Q: What does r2SCAN+rVV10 give for CaNi2Pd2Pb6 in Amm2?
A: The theoretical band gap is 0.00 eV.

Q: What does HSE06 hybrid DFT give for the (100) surface of CsCu5Se3 in Pmma (5.0 Å film)?
A: The theoretical band gap is 1.27 eV.
Measurements on bulk CsCu5Se3 (Pmma) find a band gap of 1.4 eV (optical absorption).